Table 7. First ionization energy of some elements
Element	IE (eV)
actinium (Ac)	5.38
erbium (Er)	6.11